First-principles data

* trigonal Pb$_3$Ge$_2$Si (P3m1, #156): r2SCAN atomic volume 31.3 Å^3/atom
* SiO2 (Ibam), -1.2% uniaxial strain along [100]: PBEsol theoretical smallest direct gap 5.789 eV; vs experiment: unstrained SiO2 (P42/mnm): optical gap 8.75 eV (single crystal, 290 K, optical absorption threshold)
* tetragonal AuAlSnTe$_4$ (I$\bar{4}$, #82): HSE06+D3 theoretical bandgap 0.76 eV
* orthorhombic Zr$_6$Fe$_2$In (Immm, #71): r2SCAN largest sphere-integrated spin magnetisation 2.07 Bohr magnetons
* LiSrInAs2 (C2/m): r2SCAN+rVV10 mean Bader basin volume V$_{Bader}$ of Li 3.5 Å³, mean Bader basin volume V$_{Bader}$ of Sr 22.3 Å³, mean Bader basin volume V$_{Bader}$ of In 24.1 Å³, mean Bader basin volume V$_{Bader}$ of As 39.8 Å³
* TaWS4 (Amm2): r2SCAN+rVV10 Ta 5d PDOS at E$_F$ (states/eV/Ta atom) 0.78, W 5d PDOS at E$_F$ (states/eV/W atom) 0.69, S 3p PDOS at E$_F$ (states/eV/S atom) 0.11
* trigonal Ti$_4$Ag$_9$C$_3$ (P$\bar{3}$m1, #164): r2SCAN room-temperature resistivity 9.3 μΩ-cm
* AuInS (P21/c), interstitial H: HSE06 (remark: further charges may be stable) (-/+) charge transition level above the VBM 1.32 eV, (-/+) charge transition level below the CBM 0.07 eV